Compound; Space group; experiment; Method; Result
monoclinic CsNa2Be6(BO3)5; #5; -; r2SCAN shifted to the HSE06 gap; "refractive index at 589 nm for light polarized at 25° to a 1.54; refractive index along the b axis at 589 nm 1.55; index of refraction at 589 nm for light polarized 38° from the c-axis 1.58"
monoclinic CdP2; #14; CdP2 (P43212): refractive index = 3.422 (single crystal, at 632.8 nm, in the basal plane, 293 K); r2SCAN shifted to the HSE06 gap; "refractive index along the b axis at 589 nm 3.15; index of refraction at 589 nm for light polarized 32° from the c-axis 3.18; refractive index at 589 nm for light polarized at 44° to a 3.25"
orthorhombic SrLaCuS3; #62; -; r2SCAN shifted to the HSE06 gap; "refractive index na at 589 nm 2.76; refractive index along the b axis at 589 nm 2.72; real part of the refractive index for E ∥ c at 589 nm 2.80"
monoclinic K2CdBr4; #4; -; r2SCAN+rVV10 shifted to the HSE06 gap; "refractive index along the b axis at 589 nm 1.76; index of refraction at 589 nm for light polarized 6° from the c-axis 1.76; n(589 nm) nearly ⊥ bc 1.77"
C8H14N4OS; P-1; -; r2SCAN+rVV10 shifted to the HSE06 gap; "refractive index n at 28° from [010] (λ = 589 nm) 1.56; refractive index at 589 nm for light polarized at 28° to a 1.78; index of refraction at 589 nm for light polarized 43° from the c-axis 1.96"
monoclinic Cs2Ce2CdS6; #12; -; r2SCAN+rVV10 shifted to the HSE06 gap; "refractive index along c* at a wavelength of 589 nm 2.29; refractive index along the b axis at 589 nm 2.71; refractive index na at 589 nm 2.73"
Li2CdGeO4; Pmn21; -; r2SCAN shifted to the HSE06 gap; "refractive index na at 589 nm 1.81; refractive index along the b axis at 589 nm 1.80; real part of the refractive index for E ∥ c at 589 nm 1.82"
orthorhombic KO4H4F; #61; -; r2SCAN shifted to the HSE06 gap; "refractive index na at 589 nm 1.47; refractive index along the b axis at 589 nm 1.50; real part of the refractive index for E ∥ c at 589 nm 1.42"
tetragonal KBaAmO4; #107; -; r2SCAN shifted to the HSE06 gap; "refractive index perpendicular to the c axis at 589 nm 2.02; real part of the refractive index for E ∥ c at 589 nm 2.13"
Na2AgPaCl8; P2/m; -; r2SCAN+rVV10 shifted to the HSE06 gap; "refractive index at 589 nm for light polarized at 39° to a 1.80; index of refraction at 589 nm for light polarized 43° from the c-axis 1.84; refractive index along the b axis at 589 nm 2.00"
tetragonal ordered RbNaTe0.5Se0.5; #99; -; r2SCAN+rVV10 shifted to the HSE06 gap; "refractive index perpendicular to the c axis at 589 nm 2.09; real part of the refractive index for E ∥ c at 589 nm 2.12"
Fe(NH3)2PO4; P21/c; -; r2SCAN+U shifted to the HSE06 gap; "refractive index along c* at a wavelength of 589 nm 1.72; refractive index along the b axis at 589 nm 1.72; refractive index na at 589 nm 1.77"
tetragonal MnSn2Cl6; #136; -; r2SCAN+U+rVV10 shifted to the HSE06 gap; "refractive index perpendicular to the c axis at 589 nm 2.17; real part of the refractive index for E ∥ c at 589 nm 2.18"
tetragonal AgMn2InTe4; #121; -; r2SCAN+rVV10 shifted to the HSE06 gap; "refractive index perpendicular to the c axis at 589 nm 3.30; real part of the refractive index for E ∥ c at 589 nm 3.32"
tetragonal Ca8H2As4O; #139; -; r2SCAN shifted to the HSE06 gap; "refractive index perpendicular to the c axis at 589 nm 3.14; real part of the refractive index for E ∥ c at 589 nm 2.95"
monoclinic C13H10O4S2; #11; -; r2SCAN+rVV10 shifted to the HSE06 gap; "refractive index along the b axis at 589 nm 1.60; refractive index at 589 nm for light polarized at 5° to a 1.99; refractive index at 589 nm for light polarized nearly perpendicular to the ab plane 2.32"
triclinic AsI3F6; #2; -; r2SCAN+rVV10 shifted to the HSE06 gap; "refractive index at 589 nm for light polarized at 49° to a 1.68; refractive index n at 42° from [010] (λ = 589 nm) 1.88; index of refraction at 589 nm for light polarized 32° from the c-axis 2.48"
monoclinic K2B2S7; #15; -; r2SCAN shifted to the HSE06 gap; "index of refraction at 589 nm for light polarized 12° from the c-axis 1.99; refractive index along the b axis at 589 nm 1.99; refractive index at 589 nm for light polarized at 45° to a 2.33"
triclinic C9H7IN2O; #2; -; r2SCAN+rVV10 shifted to the HSE06 gap; "refractive index n at 44° from [010] (λ = 589 nm) 1.57; refractive index at 589 nm for light polarized at 54° to a 2.02; index of refraction at 589 nm for light polarized 37° from the c-axis 2.13"
CuSc2B4O10; P21/c; -; r2SCAN shifted to the HSE06 gap; "refractive index along the b axis at 589 nm 1.83; refractive index na at 589 nm 1.87; real part of the refractive index for E ∥ c at 589 nm 1.90"
Ca2GeO4; Fddd; -; r2SCAN shifted to the HSE06 gap; "refractive index na at 589 nm 1.76; refractive index along the b axis at 589 nm 1.77; real part of the refractive index for E ∥ c at 589 nm 1.75"
KLuBeF6; P21/m; -; r2SCAN shifted to the HSE06 gap; "refractive index at 589 nm for light polarized at 50° to a 1.45; index of refraction at 589 nm for light polarized 27° from the c-axis 1.45; refractive index along the b axis at 589 nm 1.46"
monoclinic Li2CeS3; #15; -; r2SCAN shifted to the HSE06 gap; "refractive index at 589 nm for light polarized at 3° to a 2.88; refractive index along the b axis at 589 nm 3.01; refractive index at 589 nm for light polarized nearly perpendicular to the ab plane 3.11"
monoclinic LiCo(SO4)(OH); #14; -; r2SCAN+U shifted to the HSE06 gap; "refractive index at 589 nm for light polarized nearly perpendicular to the ab plane 1.67; refractive index at 589 nm for light polarized at 5° to a 1.67; refractive index along the b axis at 589 nm 1.68"